| crystal | symmetry | system | measured | theory | remark | result |
|---|---|---|---|---|---|---|
| Tl2Sc2ZrSe6 | C2/m | - | - | r2SCAN+rVV10 | - | selenium 4p band centre (filled states only, valence band top at zero) -2.68 eV |
| tetragonal EuCo9Si2 | I41/amd | Eu-151 Mossbauer data | - | DFT-r2SCAN | - | isomeric shift of Eu referred to EuF3 -3.1 mm/s; signed quadrupole coupling constant (QCC) of Eu 1.87 mm/s; electric field gradient Vzz at Eu 1.49 ×10²¹ V/m²; EFG asymmetry (Eu) 0.00 |
| 1L SnSe/Sc(0001) | - | - | - | r2SCAN+rVV10 | the sheet didn't stay whole | Wad (unrelaxed) 4.264 J m-2; work function Φ of the contact 3.734 eV; vacuum level shift on adding the 2D layer 0.873 eV |
| trigonal CaScCo2Pb2 | P-3m1 | - | - | DFT-HSE06 | - | formation enthalpy -0.02 eV atom⁻¹ |
| tetragonal CoGa2 | P4/mmm | (110) in-plane biaxial strain of -2% | - | rev-vdW-DF2 | - | calculated band gap 0.00 eV |
| LiMgPdSn-type MnFeCoGa | - | - | - | DFT-r2SCAN | - | optical dielectric constant (real part, 633 nm) 6.6; ε″(633 nm) 25 |
| brannerite-type cadmium metavanadate | - | calculated at 300 K | - | DFT-r2SCAN | - | median heat-carrier MFP 5.5 nm; thermal-conductivity-weighted median phonon group velocity 2.8 km s⁻¹; median heat-carrier lifetime 2.6 ps |
| tetragonal strontium hafnate | P4/mbm | - | SrHfO3 (cubic perovskite, Pm-3m): band gap = 6.1 eV | DFT-HSE06 | - | calculated band gap 5.31 eV |
| β-gallium(III) oxide | - | migration of the hydrogen interstitial, charge state +1 | - | RPA+ on HSE06's orbitals | this method missed its lab check | [0 1 0] migration barrier 0.37 eV |
| triclinic C16H48Si8 | P-1 | - | - | DFT-HSE06 | - | calculated band gap 4.43 eV |
| trigonal Fr2LiCrF6 | P-3m1 | - | - | r2SCAN+U | - | Weiss constant θ -0.36 K |
| tetragonal Zn2SnSe4 | I-4 | substitutional manganese impurity at the tin site | - | r2SCAN+rVV10 with HSE06 band edges | - | acceptor level (0/−) above Ev 0.77 eV; acceptor level (0/−) below Ec 1.00 eV; double acceptor level (−/2−) above Ev 1.25 eV; double acceptor level (−/2−) below Ec 0.52 eV |
| rhombohedral GeSi6C | R3m | - | - | PET-OMat-S (machine-learned potential) | - | frequency of the lowest Γ-point optical mode (negative values denote imaginary frequencies) 87.58 cm-1 |
| cubic perovskite strontium ferrate(IV) | Pm-3m | (001) in-plane biaxial strain of +2% | unstrained SrFeO3 (Pm-3m): saturation moment per atom = 0.7 μB (in a saturating field, 4 K, pulsed-field magnetization along [111]) | HLE17 | - | magnetic moment 0.82 μ_B/atom |
| trigonal ErSiS | P3m1 | - | - | DFT-r2SCAN | - | mean atomic volume 20.4 Å³/atom |
| rhombohedral Rb2Cd3ScF12 | R-3m | - | - | DFT-HSE06 | - | calculated band gap 0.00 eV |
| tetragonal ScPd6Sb | P4/mmm | - | - | DFT-r2SCAN | metallic, and in good metals electrons carry most of the heat | electronic thermal conductivity from the Wiedemann–Franz law at 300 K 21 W/(m·K); B/G ratio 2.82; longitudinal sound velocity 4.77 km s⁻¹; transverse elastic wave velocity vt 2.34 km s⁻¹; average sound velocity 2.63 km s⁻¹; Debye temperature θD 311 K; theoretical minimum κL 0.83 W/(m·K) |
| Li2PbGeS4 | I-42m | - | - | r2SCAN0 | - | formation enthalpy -0.99 eV atom⁻¹ |
| ZrTaSi | P-62m | - | - | HISS | - | calculated band gap 0.00 eV |
| rhombohedral Zr3TaS8 | R-3m | - | - | r2SCAN+rVV10 | - | per-atom electron population of the occupied Zr(4d) states 2.7; per-atom electron population of the occupied Ta(5d) states 3.6; per-atom electron population of the occupied S(3p) states 4.5; mean energy of the filled sulfur 3p states measured from the Fermi level -3.66 eV |
| CaMnIn4S8 | R3m | - | - | DFT-r2SCAN | - | Ca 3d projected DOS at the Fermi level (states/eV per Ca atom) 0.002; Mn 3d projected DOS at the Fermi level (states/eV per Mn atom) 0.032; In 5s projected DOS at the Fermi level (states/eV per In atom) 0.00; In 5p projected DOS at the Fermi level (states/eV per In atom) 0.00; S 3p projected DOS at the Fermi level (states/eV per S atom) 0.008 |
| triclinic Ag3ZnIn | P-1 | - | - | DFT-r2SCAN | - | formation enthalpy -0.01 eV atom⁻¹ |
| monoclinic Ba2AsTe5 | Cm | - | - | r2SCAN+rVV10 | - | ρ × λ (worst axis) 249 ×10⁻¹⁶ Ω m² |
| monoclinic K2Y2NpSe6 | C2/m | - | - | r2SCAN+rVV10 | - | hull distance 22 meV per atom; atomization energy per atom 4.80 eV atom⁻¹; calculated density 4.70 g/cc; heat of formation with spin-orbit effects included -1.920 eV atom⁻¹ |
| orthorhombic Sc12Ni5Sn | Immm | - | - | DFT-r2SCAN | - | Ni–Ni nearest-neighbor distance 2.37 angstrom; first-neighbor distance r(Sc–Ni) 2.46 angstrom; first-neighbor distance r(Sc–Sn) 3.10 angstrom |
| tetragonal potassium uranate | I4/mmm | oxygen self-interstitial, defect formation energy minimized over growth conditions | - | r2SCAN with HSE06 band edges | further charges may be stable | defect formation energy at mid-gap 1.70 eV |
| monoclinic ZnP3O9 | Cc | - | - | DFT-r2SCAN | - | Zn 3d projected DOS at the Fermi level (states/eV per Zn atom) 0.23; P 3p projected DOS at the Fermi level (states/eV per P atom) 0.012; O 2p projected DOS at the Fermi level (states/eV per O atom) 0.36 |
| monoclinic W2RhPt3 | C2 | - | - | DFT-r2SCAN | - | formation enthalpy -0.34 eV atom⁻¹ |
| tetragonal La2NiZn7 | P-4m2 | - | - | DFT-r2SCAN | - | per-atom electron population of the occupied La(5d) states 2.8; mean energy of the filled lanthanum 5d states measured from the Fermi level -2.00 eV; per-atom electron population of the occupied La(4f) states 0.2; mean energy of the filled lanthanum 4f states measured from the Fermi level -1.41 eV; per-atom electron population of the occupied Ni(3d) states 9.0; mean energy of the filled nickel 3d states measured from the Fermi level -1.52 eV |
| BiInSe3 | R3m | self-trapped electron | - | r2SCAN+rVV10 | no self-trapped carrier was found | polaron self-trapping energy 0.00 eV |
| hexagonal Sr2Pb | P63/mmc | - | - | DFT-HSE06 | - | calculated band gap 0.00 eV |
| orthorhombic Rb3K3OSe2 | Fmm2 | - | - | DFT-PBEsol | - | frequency of the lowest Γ-point optical mode (negative values denote imaginary frequencies) -32.96 cm-1; mean clamped-ion dielectric constant 4.239; directionally averaged long-wavelength refractive index 2.059 |